Computed values

NbWPd (P4/nmm) by r2SCAN meta-GGA => hull distance 61 meV per atom, atomization energy per atom 6.35 eV/atom, total density of states (TDOS) at EF 0.50 per eV per atom, bare electronic specific heat coefficient γ 3.57 mJ/(mol K²), density 13.06 g/cm³, formation energy per atom including spin-orbit coupling -0.178 eV/atom
Ti₆CrRu₅ (Immm) by r2SCAN meta-GGA => hull distance 22 meV per atom, atomization energy per atom 5.94 eV/atom, total density of states (TDOS) at EF 0.56 per eV per atom, bare electronic specific heat coefficient γ 15.8 mJ/(mol K²), density 8.11 g/cm³
Ca6As3O (Cmc21) by r²SCAN+rVV10 => hull distance 131 meV per atom, atomization energy per atom 4.14 eV/atom, total density of states (TDOS) at EF 0.31 per eV per atom, bare electronic specific heat coefficient γ 7.2 mJ/(mol K²), density 2.95 g/cm³
Hf₂MnCu (Fm3̄m) by r2SCAN meta-GGA => hull distance 128 meV per atom, atomization energy per atom 5.01 eV/atom, total density of states (TDOS) at EF 0.64 per eV per atom, bare electronic specific heat coefficient γ 6.00 mJ/(mol K²), density 12.3 g/cm³, formation energy per atom including spin-orbit coupling -0.056 eV/atom
Ta2V3Si4 (P21/c) by r2SCAN meta-GGA => hull distance 12 meV per atom, atomization energy per atom 6.00 eV/atom, total density of states (TDOS) at EF 0.62 per eV per atom, bare electronic specific heat coefficient γ 13.14 mJ/(mol K²), density 8.37 g/cm³, formation energy per atom including spin-orbit coupling -0.600 eV/atom
dihafnium sulfide (Hf2S) (P3̄m1) by r2SCAN meta-GGA => hull distance 30 meV per atom, atomization energy per atom 6.37 eV/atom, total density of states (TDOS) at EF 0.24 per eV per atom, bare electronic specific heat coefficient γ 1.71 mJ/(mol K²), density 11.15 g/cm³, formation energy per atom including spin-orbit coupling -1.140 eV/atom; vs measured: Hf2S (P63/mmc): density = 11 g/cm³ (x-ray)
LaIn₆Sn (Cmmm) by r2SCAN meta-GGA => hull distance 76 meV per atom, atomization energy per atom 2.93 eV/atom, total density of states (TDOS) at EF 0.51 per eV per atom, bare electronic specific heat coefficient γ 9.68 mJ/(mol K²), density 7.27 g/cm³, formation energy per atom including spin-orbit coupling -0.234 eV/atom
Ba₄AuSn (C2/c) by r2SCAN meta-GGA => hull distance 76 meV per atom, atomization energy per atom 3.06 eV/atom, total density of states (TDOS) at EF 0.69 per eV per atom, bare electronic specific heat coefficient γ 9.78 mJ/(mol K²), density 5.27 g/cm³, formation energy per atom including spin-orbit coupling -0.592 eV/atom
DyAl₂Si₂ (P3̄m1) by r2SCAN meta-GGA => hull distance 0.0 meV per atom, total density of states (TDOS) at EF 0.30 per eV per atom, bare electronic specific heat coefficient γ 3.60 mJ/(mol K²), density 4.55 g/cm³
Sc₂Al₃ (Fdd2) by r2SCAN meta-GGA => hull distance 58 meV per atom, atomization energy per atom 4.22 eV/atom, total density of states (TDOS) at EF 0.72 per eV per atom, bare electronic specific heat coefficient γ 8.50 mJ/(mol K²), density 2.95 g/cm³
Ni₈AlSi₂ (Immm) by r2SCAN meta-GGA => hull distance 35 meV per atom, atomization energy per atom 4.98 eV/atom, total density of states (TDOS) at EF 0.46 per eV per atom, bare electronic specific heat coefficient γ 12.0 mJ/(mol K²), density 7.58 g/cm³
SrPtAgGa₂ (P4/nmm) by r2SCAN meta-GGA => hull distance 10 meV per atom, atomization energy per atom 3.87 eV/atom, total density of states (TDOS) at EF 0.48 per eV per atom, bare electronic specific heat coefficient γ 5.70 mJ/(mol K²), density 8.48 g/cm³, formation energy per atom including spin-orbit coupling -0.652 eV/atom
Y₆SbS₄ (Cmcm) by r2SCAN meta-GGA => hull distance 8 meV per atom, atomization energy per atom 5.46 eV/atom, total density of states (TDOS) at EF 0.56 per eV per atom, bare electronic specific heat coefficient γ 14.6 mJ/(mol K²), density 5.07 g/cm³, formation energy per atom including spin-orbit coupling -1.910 eV/atom
Pd8PTe2 (C2/m) by r2SCAN meta-GGA => hull distance 69 meV per atom, atomization energy per atom 4.02 eV/atom, total density of states (TDOS) at EF 0.45 per eV per atom, bare electronic specific heat coefficient γ 11.6 mJ/(mol K²), density 10.39 g/cm³, formation energy per atom including spin-orbit coupling -0.304 eV/atom
Mn2CoGe (P4/mmm) by r2SCAN meta-GGA => hull distance 43 meV per atom, atomization energy per atom 3.95 eV/atom, total density of states (TDOS) at EF 0.29 per eV per atom, bare electronic specific heat coefficient γ 2.72 mJ/(mol K²), density 7.52 g/cm³
LaRhTe (P6₃/mmc) by r2SCAN meta-GGA => hull distance 22 meV per atom, atomization energy per atom 5.16 eV/atom, total density of states (TDOS) at EF 0.27 per eV per atom, bare electronic specific heat coefficient γ 1.89 mJ/(mol K²), density 8.31 g/cm³, formation energy per atom including spin-orbit coupling -1.266 eV/atom
Ba₃Sr₂Pd₃ (Cm) by r2SCAN meta-GGA => hull distance 91 meV per atom, atomization energy per atom 3.16 eV/atom, total density of states (TDOS) at EF 0.61 per eV per atom, bare electronic specific heat coefficient γ 11.60 mJ/(mol K²), density 4.45 g/cm³
Na₃PaHf₂Se₆ (C2/m) by r2SCAN meta-GGA => hull distance 65 meV per atom, atomization energy per atom 4.58 eV/atom, total density of states (TDOS) at EF 0.32 per eV per atom, bare electronic specific heat coefficient γ 9.1 mJ/(mol K²), density 6.69 g/cm³, formation energy per atom including spin-orbit coupling -1.453 eV/atom
TiTa6Nb (Amm2) by r2SCAN meta-GGA => hull distance 38 meV per atom, atomization energy per atom 7.33 eV/atom, total density of states (TDOS) at EF 1.39 per eV per atom, bare electronic specific heat coefficient γ 26.16 mJ/(mol K²), density 14.19 g/cm³, formation energy per atom including spin-orbit coupling 0.026 eV/atom
PaFeNiH₆ (P6̄m2) by r2SCAN meta-GGA => hull distance 51 meV per atom, atomization energy per atom 3.53 eV/atom, total density of states (TDOS) at EF 0.26 per eV per atom, bare electronic specific heat coefficient γ 5.58 mJ/(mol K²), density 8.64 g/cm³, formation energy per atom including spin-orbit coupling -0.231 eV/atom
Co₃Sn₂S₂ (R3̄m) by r2SCAN meta-GGA => hull distance 20 meV per atom, atomization energy per atom 4.09 eV/atom, total density of states (TDOS) at EF 0.25 per eV per atom, bare electronic specific heat coefficient γ 4.13 mJ/(mol K²), density 7.36 g/cm³, formation energy per atom including spin-orbit coupling -0.284 eV/atom; vs measured: Sommerfeld coefficient = 10.99 mJ/(mol K²) (at low temperatures, from the heat capacity, on a single crystal), density = 7.23 g/cm³ (rhombohedral, calculated from lattice parameters)
Ti₂Cu (Cmcm) by r2SCAN meta-GGA => hull distance 65 meV per atom, atomization energy per atom 4.47 eV/atom, total density of states (TDOS) at EF 0.97 per eV per atom, bare electronic specific heat coefficient γ 6.87 mJ/(mol K²), density 5.81 g/cm³
La₂Mn₂C₃ (C2/m) by r2SCAN meta-GGA => hull distance 91 meV per atom, atomization energy per atom 5.51 eV/atom, total density of states (TDOS) at EF 0.44 per eV per atom, bare electronic specific heat coefficient γ 7.21 mJ/(mol K²), density 6.87 g/cm³
Pd₃Sn (Pmmn) by r2SCAN meta-GGA => hull distance 18 meV per atom, atomization energy per atom 4.37 eV/atom, total density of states (TDOS) at EF 0.36 per eV per atom, bare electronic specific heat coefficient γ 3.44 mJ/(mol K²), density 11.37 g/cm³, formation energy per atom including spin-orbit coupling -0.476 eV/atom